Simulation summary

lithium lanthanum oxide LiLaO2 in P21/c / HSE06 / theoretical band-gap energy: 5.19 eV
α-Ti in P63/mmc, +3% biaxial strain in the (0001) plane / PW91 / DOS near E_F (about ±0.2 eV): 1.149 states/eV per atom / mean Fermi speed: 2.555 10⁵ m/s / Drude ħω_p (rms average over x, y and z): 3.847 eV / in-plane Drude plasma frequency: 3.951 eV / c-axis Drude plasma frequency: 3.630 eV / ⟨ρλ⟩ (orientational average): 11.85 10⁻¹⁶ Ω m² [experiment: unstrained Ti (P63/mmc): plasma energy 2.52 eV (Drude fit by eye to infrared optical constants)]